Computed values

Task: estimate the HSE06 result for platinum indium selenide (Pt₂InSe₃) (space group No. 166).
Answer: calculated minimum direct band gap 0.50 eV

Q: What does r²SCANh give for Ra₂SiS₄ (space group No. 62)?
A: The calculated minimum direct band gap is 4.31 eV, the density ρ is 5.18 g/cm3 and the energy relative to the most stable decomposition products is -61 meV/atom.

Task: estimate the HSE06 result for LiMgAs (space group F-43m).
Answer: calculated minimum direct band gap 2.50 eV

Task: estimate the r²SCAN+D4 result for ZrGeTe₄ (space group No. 36).
Answer: calculated minimum direct band gap 0.62 eV

Task: estimate the r²SCANh result for CuFeO(PO₄) (space group No. 62).
Answer: calculated minimum direct band gap 2.92 eV and density ρ 4.44 g/cm3

Task: estimate the r²SCANh result for potassium vanadium oxide (KV₂O₄) (space group No. 59).
Answer: calculated minimum direct band gap 1.11 eV and density ρ 3.62 g/cm3

Q: What does HSE06 give for NaMn₄HO₄ (space group No. 82)?
A: The calculated minimum direct band gap is 3.13 eV.

Q: What does r2SCAN give for orthorhombic beryllium silicon nitride (space group No. 33)?
A: The calculated minimum direct band gap is 5.96 eV.

Q: What does HSE06 give for potassium bismuth fluoride (KBiF₄) (space group No. 141)?
A: The calculated minimum direct band gap is 6.22 eV.

Q: What does r²SCAN+rVV10 give for α-beryllium nitride?
A: The calculated minimum direct band gap is 3.95 eV.
When Be3N2 (Ia-3) is measured, the band gap is 3.8 eV (film, ellipsometry).

Task: estimate the HSE06 result for BaHSI (space group R3m).
Answer: calculated minimum direct band gap 4.94 eV

Task: estimate the HSE06 result for ThB₂O₅ (space group No. 11).
Answer: calculated minimum direct band gap 6.61 eV

Q: What does HSE06 give for rubidium silver chromium oxide (RbAgCrO₄) (space group No. 164)?
A: The calculated minimum direct band gap is 3.57 eV.

Q: What does HSE06 give for Rb₂Fe₄Se₃S₃ (space group No. 6)?
A: The calculated minimum direct band gap is 2.37 eV and the density ρ is 3.65 g/cm3.

Task: estimate the HSE06 result for CsCu₂IBr₂ (space group No. 6).
Answer: calculated minimum direct band gap 3.29 eV

Task: estimate the r²SCAN+rVV10 result for orthorhombic palladium disulfide.
Answer: calculated minimum direct band gap 0.99 eV

Task: estimate the HSE06 result for CuI (space group F-43m).
Answer: calculated minimum direct band gap 2.79 eV
In experiments on CuI (sphalerite, F-43m), the band gap is 2.95 eV (298 K, direct).

Q: What does HSE06 give for cesium zinc hydride (Cs₂ZnH₄) (space group No. 164)?
A: The calculated minimum direct band gap is 4.22 eV.

Task: estimate the HSE06 result for cesium phosphide (Cs₂P₃) (space group No. 167).
Answer: calculated minimum direct band gap 1.78 eV

Task: estimate the HSE06 result for thorium nickel arsenide (Th₃Ni₃As₄) (space group No. 220).
Answer: calculated minimum direct band gap 1.62 eV

Q: What does HSE06 give for LiSr2NI2 (space group P-3m1)?
A: The calculated minimum direct band gap is 3.08 eV.

Task: estimate the r²SCAN+rVV10 result for intermetallic Rb₃AuPb₂Sn₂ (space group No. 59).
Answer: calculated minimum direct band gap 0.85 eV

Q: What does r²SCAN+rVV10 give for RbB₂F₇ (space group No. 3)?
A: The calculated minimum direct band gap is 8.74 eV.

Task: estimate the HSE06 result for rhodium vanadate (space group No. 4).
Answer: calculated minimum direct band gap 1.55 eV